Calculated properties

Pt5Al3 [Pbam]; r²SCAN; heat of formation: -0.96 eV per atom; vs measured: formation enthalpy -704 kJ/mol (quoted from the de Boer and Pretorius compilations)
B2 ZnAu [#221]; PBEsol (remark: without LO-TO splitting); highest-frequency Γ mode without LO–TO splitting: 144 cm-1
tetragonal Al3RuPtRh [#99]; PW91 (remark: doubtful: it includes the strain energy of another functional's geometry); heat of formation: -0.94 eV per atom
Al(OH)F2 [C2/c]; r²SCAN; bulk modulus B_0: 70 GPa
tetragonal NiZnK2F6 [#123]; r2SCAN+U; theoretical density: 4.02 g/cm^3; decomposition energy (negative if stable): 2 meV/atom
Rb2KVF6 [Fm-3m]; RPBE; largest local spin magnetic moment μ_spin: 1.514 μ_B
monoclinic NiGe2Se4 [#10]; r2SCAN+rVV10; lowest Γ-point optical vibrational wavenumber: 39 cm-1; highest zone-centre phonon wavenumber with the longitudinal-optical (LO) correction: 321 cm-1
tetragonal KB3H [#139]; r²SCAN; net spin moment: 0.00 μ_B/atom